{"compound": "Bi2Hg3S2Cl8", "space_group": "C2/m, no. 12", "method": "HSE06", "computed band gap E_g [eV]": 4.0, "expt.": "optical gap = 3.26 eV (at an unstated temperature, by optical measurement)"}